Calculated properties

Crystal  Space group  Method  Result  experiment
Ta4Nb4Ru  I4/mmm  r2SCAN+rVV10  elastic shear modulus 54 GPa; Young's modulus of elasticity 150 GPa  -
Mg6Ag3Cd  P21/m  r2SCAN meta-GGA  elastic shear modulus 27 GPa; Young's modulus of elasticity 70 GPa  -
half-Heusler NiZnSb  -  r2SCAN meta-GGA  elastic shear modulus 41.2 GPa; Young's modulus of elasticity 110 GPa; Poisson ratio 0.34; theoretical density 8.03 g/cc; bulk modulus −V(∂P/∂V) 112 GPa; elastic anisotropy index Aᵁ 0.09  -
WN  Pm-3m  r2SCAN meta-GGA  elastic shear modulus 245 GPa; Young's modulus of elasticity 603 GPa; Poisson ratio 0.23; theoretical density 14.3 g/cc; bulk modulus −V(∂P/∂V) 374 GPa; elastic anisotropy index Aᵁ 0.46  WN (P-6m2): bulk modulus 342 GPa (powder, hydrostatic volume compression); WN (hexagonal, P-6m2): density 15940 kg/m³; WN (phase not stated): Young's modulus 390 GPa (single crystal)
strontium hydride bromide (SrHBr)  P4/nmm, tetragonal  r2SCAN meta-GGA  elastic shear modulus 22.1 GPa; Young's modulus of elasticity 55.0 GPa; Poisson ratio 0.25; theoretical density 4.28 g/cc; bulk modulus −V(∂P/∂V) 34.9 GPa; elastic anisotropy index Aᵁ 0.92  density 4.24 g/cm³ (PbFCl type)
LaSc2P3  P-3m1, trigonal  r2SCAN meta-GGA  elastic shear modulus 56.5 GPa; Young's modulus of elasticity 140 GPa; Poisson ratio 0.24; theoretical density 4.12 g/cc; bulk modulus −V(∂P/∂V) 90.1 GPa; elastic anisotropy index Aᵁ 0.39  -
BaErCuSe3  Cmcm, orthorhombic  r2SCAN+rVV10  elastic shear modulus 30.8 GPa; Young's modulus of elasticity 78.0 GPa; Poisson ratio 0.26; theoretical density 6.69 g/cc; bulk modulus −V(∂P/∂V) 54.7 GPa; elastic anisotropy index Aᵁ 0.84  -
Ti4Zn2CN  P-3m1, trigonal  r2SCAN meta-GGA  elastic shear modulus 89.1 GPa; Young's modulus of elasticity 221 GPa; Poisson ratio 0.24; theoretical density 5.41 g/cc; bulk modulus −V(∂P/∂V) 142 GPa; elastic anisotropy index Aᵁ 0.41  -
Sc3Pd12Al  P4/mmm  r2SCAN meta-GGA  elastic shear modulus 56.8 GPa; Young's modulus of elasticity 153 GPa; Poisson ratio 0.34; theoretical density 9.70 g/cc; bulk modulus −V(∂P/∂V) 164 GPa; elastic anisotropy index Aᵁ 1.6  -
BaGaC3  P6/mmm, hexagonal  r2SCAN+rVV10  elastic shear modulus 49 GPa; Young's modulus of elasticity 126 GPa  -
Cu4AuIn  F-43m, cubic  r2SCAN meta-GGA  elastic shear modulus 30.6 GPa; Young's modulus of elasticity 85.4 GPa; Poisson ratio 0.39; theoretical density 11.2 g/cc; bulk modulus −V(∂P/∂V) 134 GPa; elastic anisotropy index Aᵁ 0.33  -
Mg4PdGa  I422  r2SCAN meta-GGA  elastic shear modulus 22.6 GPa; Young's modulus of elasticity 60.7 GPa; Poisson ratio 0.34; theoretical density 3.95 g/cc; bulk modulus −V(∂P/∂V) 63.7 GPa; elastic anisotropy index Aᵁ 5.4  -
Mg15Ti2O14NF4  Pm, monoclinic  r2SCAN meta-GGA  elastic shear modulus 100 GPa; Young's modulus of elasticity 240 GPa  -
CaLaTi2O5N  Pc  r2SCAN meta-GGA  elastic shear modulus 100 GPa; Young's modulus of elasticity 254 GPa  -
C11H10Cu2I2N2S  P-1  r2SCAN+rVV10  elastic shear modulus 6.8 GPa; Young's modulus of elasticity 18.1 GPa; Poisson ratio 0.33; theoretical density 2.76 g/cc; bulk modulus −V(∂P/∂V) 15.3 GPa; elastic anisotropy index Aᵁ 4.8  -
Y2Te2S  Ibam  r2SCAN+rVV10  elastic shear modulus 23.8 GPa; Young's modulus of elasticity 63.0 GPa; Poisson ratio 0.33; theoretical density 5.28 g/cc; bulk modulus −V(∂P/∂V) 58.7 GPa; elastic anisotropy index Aᵁ 0.77  -